Calculated properties

Formula, Symmetry, System, measured, Functional, Remark, Result
corundum (aluminum(III) oxide), -, Hf substitutional on Al complexed with a N substitutional on O, -, HSE06, Hf_Al–N_O(+4) may not be converged, ε(4+/2+) − E_v 0.44 eV; E_c − ε(4+/2+) 7.66 eV
ZrGe2O6, P-31m, +2.25% shear strain between [11-20] and [0001], -, r2SCAN, without LO-TO splitting, ω_max(Γ) 772 1/cm
ordered Al₀.₅Ga₀.₅Sb, No. 160, 1 + 1 superlattice, -, r2SCAN, -, theoretical density 4.842 g cm⁻³; nearest-neighbor distance averaged over all atoms 2.662 Å; lattice parameter a 4.354 Å; unit-cell parameter c 21.32 Å; mean interatomic distance between gallium and its 4 nearest neighbouring atoms 2.663 Å; mean interatomic distance between aluminum and its 4 nearest neighbouring atoms 2.669 Å
Mn₃Nb(PO₄)₆, No. 146, -, -, r2SCAN+U, -, nearest-neighbour P–O distance 1.52 Å; nearest-neighbour Mn–O distance 1.86 Å; nearest-neighbour Nb–O distance 1.94 Å
Ba₃SrSc₂Os₂O₁₂, No. 224, -, -, r2SCAN, -, atomic volume 13.4 Å^3/atom
copper cobalt oxide Cu₃Co₉O₁₆, No. 160, -, -, r2SCAN+U, -, μ_0M_s 0.26 T; spin polarisation at the Fermi level 100 %
TiV2C2, Immm, -, -, r2SCAN+rVV10, -, density of states within about 0.2 eV of the Fermi energy 0.379 states/eV per atom
barium germanide Ba₃Ge₄, No. 71, "(100) facet, 4.2 Å film", -, r2SCAN, -, nearest-neighbor distance averaged over all atoms 2.877 Å; film thickness measured between the outermost atomic centers 2.772 Å; min. internuclear distance 2.400 Å
Ga₄As₃N, No. 215, -, -, r2SCAN, -, interband contribution to ε_2 at 0.5 eV 4.2; interband contribution to ε_2 at 0.75 eV 3.1; interband contribution to ε_2 at 1 eV 2.6; interband contribution to ε_2 at 1.25 eV 2.6; interband contribution to ε_2 at 1.5 eV 2.9; interband contribution to ε_2 at 2 eV 2.8
RePt8, I4/mmm, (411) surface, -, r2SCAN, -, vacuum work function 5.44 eV
rock-salt ZrC, Fm-3m, -, "C44 = 160 GPa (roughly, at room temperature, from phonon dispersion curves)", vdW-DF2, -, C33 399 GPa; C44 146 GPa; C66 146 GPa
titanium tin selenide TiSn₄Se₁₀, No. 12, "2D slab, 1 layer", -, rVV10, -, formation energy per atom -0.32 eV atom⁻¹
cesium scandium uranium telluride Cs₃ScU₂Te₆, No. 12, -, -, r2SCAN+rVV10, -, cohesive energy (E_coh) 4.12 eV atom⁻¹; theoretical density 5.92 g cm⁻³; spin-orbit-corrected formation energy per atom -1.296 eV atom⁻¹
ordered Mg₀.₅Zn₀.₅Ga, No. 123, -, -, r2SCAN, -, theoretical density 5.63 g cm⁻³; E_hull (compound itself excluded from the hull) 81 meV per atom; cohesive energy (E_coh) 2.26 eV atom⁻¹; density of states at the Fermi level 0.31 per eV per atom
Ba₂Cu₄GeSb₃, No. 115, -, -, r2SCAN, -, formation energy per atom -0.50 eV atom⁻¹
yttrium manganese chromium oxide Y₂MnCrO₆, No. 14, -, -, r2SCAN+U, -, average frequency weighted by the Y partial VDOS 183 1/cm; average frequency weighted by the Mn partial VDOS 298 1/cm; average frequency weighted by the Cr partial VDOS 318 1/cm; average frequency weighted by the O partial VDOS 427 1/cm
HfZrCTe, P-3m1, -, -, r2SCAN, -, average Bader volume per Hf atom 13.4 Å3; average Bader volume per Zr atom 13.7 Å3; average Bader volume per C atom 15.7 Å3; average Bader volume per Te atom 28.7 Å3
Ti₂N₂Te, No. 164, -, -, HSE06, -, atomic volume 14.0 Å^3/atom
amorphous Si₀.₆₈P₀.₁₇Al₀.₁₅O₂.₀₁, -, -, -, r2SCAN+rVV10, a learned potential made the glass; the cells have voids; this method failed its lab check; its conductivities tend to be low, Allen-Feldman thermal conductivity at 100 K 0.441 W/(m K); Allen-Feldman thermal conductivity at 150 K 0.610 W/(m K); Allen-Feldman thermal conductivity at 200 K 0.726 W/(m K); Allen-Feldman thermal conductivity at 250 K 0.811 W/(m K); Allen-Feldman thermal conductivity at 400 K 0.964 W/(m K); Allen-Feldman thermal conductivity at 500 K 1.02 W/(m K)
francium sodium silver sulfide Fr₄NaAg₃S₄, No. 12, -, -, TASK, doubtful, direction-averaged hole mass m_h (harmonic mean) 1.537 m_e
sodium barium iron oxide NaBa₂Fe₃O₇, No. 113, (100) facet, -, r2SCAN+U, -, E_vac − E_VBM 3.96 eV
magnesium germanium diphosphide, No. 115, conduction electrons, -, HSE06+SOC, -, "Seebeck coefficient (1e+18 cm⁻³ doping, 300 K) -381 μV/K; Seebeck coefficient (1e+19 cm⁻³ doping, 300 K) -194 μV/K; Seebeck coefficient (1e+20 cm⁻³ doping, 300 K) -62 μV/K"
strontium magnesium molybdenum oxide, No. 87, "O vacancy, site 8h at 0.22 0.29 0", -, r2SCAN with HSE06 band edges, further charges may be stable, unpaired electron count at charge +2 0.00; unpaired electron count at charge +1 1
Li3Ni2CoO6, C2/m, -, -, r2SCAN+U, -, ΔE_hull 14 meV per atom; theoretical density 4.90 g cm⁻³
gallium hafnium nitride Ga₅Hf₆N₁₀, No. 156, -, -, r2SCAN, -, theoretical density 10.23 g cm⁻³; cohesive energy (E_coh) 6.06 eV atom⁻¹; density of states at the Fermi level 0.164 per eV per atom
copper zirconium selenide Cu₂ZrSe₃, No. 12, -, -, MS-PBEl, doubtful: it includes the strain energy of another functional's geometry, formation energy per atom -0.74 eV atom⁻¹
Fe4Ge, I4/m, "(110) surface, 8.7 Å film", -, PBEsol+DMFT, -, largest screened d-shell local moment in the paramagnetic phase 2.366 Bohr magnetons; maximum equal-time d-shell moment 2.641 Bohr magnetons
alpha-quartz SiO2, P3221, S on O's site next to S on O's site, -, HSE06, at or just beyond a band edge in HSE06, ε(0/−) − E_v 7.94 eV; E_c − ε(0/−) -0.15 eV
colquiriite-type LiCaGaF₆, -, -, -, r2SCAN, -, principal component of the electric field gradient at the lithium site -0.022 ×10²¹ V/m²; asymmetry parameter η of the Li EFG tensor 0.00; absolute value of eQV_zz/h at the lithium nucleus 0.022 MHz; highest zero-field quadrupole resonance frequency of the Li nuclei 0.011 MHz; principal component of the electric field gradient at the calcium site -1.02 ×10²¹ V/m²; asymmetry parameter η of the Ca EFG tensor 0.00
intermetallic SrPtCd, No. 62, -, -, r2SCAN, -, nearest-neighbour Pt–Cd distance 2.84 Å; nearest-neighbour Sr–Pt distance 3.19 Å
amorphous Al₀.₅Si₀.₂₅Y₀.₂₅O₁.₆₂₅, -, -, -, a learned potential, -, mass per unit volume 3.389 g cm⁻³; number of atoms per unit volume 77.948 atoms/nm³; average cation coordination number 4.820
Ti₆Sn₄W₃MoO₃₂, No. 1, -, -, r2SCAN+rVV10, -, bulk modulus 147 GPa